Calculated properties

formula, symmetry, system, functional, remark, result, experiment
C49-TiSi2, -, "neutral point defect V_Ti, Ti-rich limit", r²SCAN, -, formation energy without structural relaxation 3.34 eV; total moment difference (final − initial) 0.0 μ_B, -
CaSr3O4, "Cmmm, No. 65", absolute temperature 300 K, r²SCAN, -, κ_L ∥ a (within one 100 nm grain) 4.0 W/mK; lattice thermal conductivity along the b axis within a single 100 nm grain 3.7 W/mK; intragranular κ_lat along the c axis (grain size 100 nm) 4.5 W/mK, -
gamma′-AlNi3, -, absolute temperature 600 K, r²SCAN, -, frequency at which the normalised accumulated lattice thermal conductivity reaches 50% 122 cm-1; frequency at which the normalised accumulated lattice thermal conductivity reaches 90% 222 cm-1, -
ScMnTlSe3, "Cmcm, No. 63", -, r2SCAN+rVV10, -, ΔE_f -1.3 eV/atom, -
AlAuSiSe4, "I-4, No. 82", -, HSE06, -, electron effective mass 0.19 m_e, -
orthorhombic ZnSiN2, -, -, r²SCAN, -, electronic band gap at room temperature from the r2SCAN meta-GGA 3.40 eV, -
RuNb5Ta2, "Pbam, No. 55", -, r²SCAN, -, DOS at E_F with SOC 0.88 per eV per atom; cohesive energy E_c including the spin-orbit interaction 6.77 eV/atom, -
4H-SiC, "P6_3mc, No. 186", Ge_Si-O_C complex, r²SCAN, -, (+2/+1) level relative to the valence band maximum 1.42 eV; (+1/0) level relative to the valence band maximum 1.80 eV, -
ZnCuRuMg, "Pmmm, No. 47", -, r²SCAN, -, bare conduction-electron plasma energy E_p 4.67 eV; minimum unscreened plasma energy over polarizations 3.38 eV; lowest plasmon energy 15.77 eV; solar absorptance at zero transmittance 46 %; light transmittance τ_v of a 10 nm layer 21 %; bandwidth of hyperbolic dispersion 0.00 eV, -
PdCu2Zn4, I4/mmm, -, r²SCAN, -, Pd 4d PDOS at E_F (states/eV/Pd atom) 0.18; Cu 3d PDOS at E_F (states/eV/Cu atom) 0.069; Zn 3d PDOS at E_F (states/eV/Zn atom) 0.006, -
WNiMg2O6, "P2_1/c, No. 14", -, r2SCAN+U, -, DOS effective mass m_d* of the conduction band 6.5 m_e; conduction band effective density of states N_c at room temperature 4.1e+20 cm^-3; energy separation to the next conduction band of the same spin 0.00 eV; effective mass (holes) 4.0 m_e; m_h* (DOS) 6.2 m_e; effective DOS N_v (T = 300 K) 3.8e+20 cm^-3, -
Ba2Mg3Ga, R-3m, -, r²SCAN, -, imaginary part of the interband dielectric function at 0.5 eV 81; imaginary part of the interband dielectric function at 0.75 eV 65; imaginary part of the interband dielectric function at 1 eV 32; imaginary part of the interband dielectric function at 1.25 eV 19; imaginary part of the interband dielectric function at 1.5 eV 17; imaginary part of the interband dielectric function at 2 eV 14, -
AgLiCs2Cl4, "P4mm, No. 99", -, r2SCAN+rVV10, -, V/N 29 Å^3/atom, -
amorphous Si2N2O, -, N vacancy, HSE06, this method missed its lab check in oxides; a learned potential made the glass, σ[ε_vert(+1→0) − E_VBM] over sites 0.41 eV; σ[ε_vert(0→-1) − E_VBM] over sites 0.53 eV; σ[ε_vert(-1→0) − E_VBM] over sites 0.71 eV, -
F-43m GaSb(110) grown on I-42d CuAlTe2(110), -, -, HSE06, -, valence band discontinuity ΔE_v (positive if higher in GaSb) 0.66 eV, -
Ac2PH2Cl, "P-3m1, No. 164", -, r²SCAN, -, first-order pressure coefficient of the electronic gap -31.4 meV/GPa; calculated derivative of the band gap with respect to ln V 1.65 eV; calculated logarithmic volume derivative of the minimum direct bandgap 1.65 eV; bulk modulus of elasticity 52.6 GPa, -
Ti4C2As, "Cmcm, No. 63", -, r²SCAN, -, imaginary part of the interband dielectric function at 3 eV 16; imaginary part of the interband dielectric function at 5 eV 10, -
Ba8V7O22, C2/m, -, r2SCAN+U, -, ΔE_f -3.0 eV/atom, -
MoWY2Ge2C, "Cm, No. 8", +3% uniaxial deformation along [001], r²SCAN, "doubtful: the average over energy may be far from the value at the Fermi level itself, and can even change the other way", density of electronic states g(E) within roughly 0.2 eV on either side of the Fermi level 0.255 states/eV per atom, -
Ir2BaGeAs, "I4mm, No. 107", -, r²SCAN, -, shortest Ir–As bond length 2.44 angstrom; shortest Ir–Ge bond length 2.46 angstrom; shortest Ba–As bond length 3.46 angstrom, -
VFeO4-I, -, -, r2SCAN+U, -, ΔE_f -2.1 eV/atom, formation enthalpy = -277.72 kcal/mol (298 K)
Rh4HfMgSc2, "R-3m, No. 166", -, r²SCAN, -, V/N 16 Å^3/atom, -
Al3Ag2NiZrSc2, "Amm2, No. 38", -, r²SCAN, -, 11 component of the elastic stiffness tensor in Voigt notation 144 GPa; 12 component of the elastic stiffness tensor in Voigt notation 90.7 GPa; 13 component of the elastic stiffness tensor in Voigt notation 92.1 GPa; 22 component of the elastic stiffness tensor in Voigt notation 164 GPa; 23 component of the elastic stiffness tensor in Voigt notation 72.0 GPa; 33 component of the elastic stiffness tensor in Voigt notation 163 GPa, -
SnGaInAg, "Pmm2, No. 25", -, r²SCAN, -, shortest Ag–Ga bond length 2.79 angstrom; shortest Ga–Sn bond length 2.91 angstrom; shortest Ag–In bond length 3.02 angstrom, -
Pd2YSi2, "I4/mmm, No. 139", -, r²SCAN, -, density of electronic states at ε_F 0.42 per eV per atom, -
MoIr5, Cmmm, -, PBEsol, -, V/N 14 Å^3/atom, -
AlNb6Te, "Pm-3, No. 200", -, r²SCAN, -, ρ(300 K) 180 μΩ·cm, -
orthorhombic PdS2, Pbca, -, r²SCAN, -, ΔE_f -0.3 eV/atom, "formation enthalpy = -81 kJ/mol (298 K, thermochemical tables)"
Al2InSc2N5, "R-3m, No. 166", under 4 GPa, PBEsol, -, calculated energy band gap 0.8 eV, -
Sr2IrCuC, P4/mmm, -, r²SCAN, -, calculated E_gap with SO coupling 0.00 eV, -
ZnCaOS, "P6_3mc, No. 186", -, "r2SCAN+U, scaled to measurement", -, photoluminescence (PL) emission energy of divalent manganese from r2SCAN with a Hubbard U correction 2.08 eV, -
CuP4S3Br, Cmce, -, r2SCAN+rVV10, -, principal component of the electric field gradient at the copper site -1.19 ×10²¹ V/m²; η_Q(Cu) 0.82; absolute value of the nuclear quadrupole coupling constant of copper 6.34 MHz; highest nuclear quadrupole resonance frequency of copper 3.50 MHz; principal component of the electric field gradient at the bromine site 18.4 ×10²¹ V/m²; η_Q(Br) 0.80, -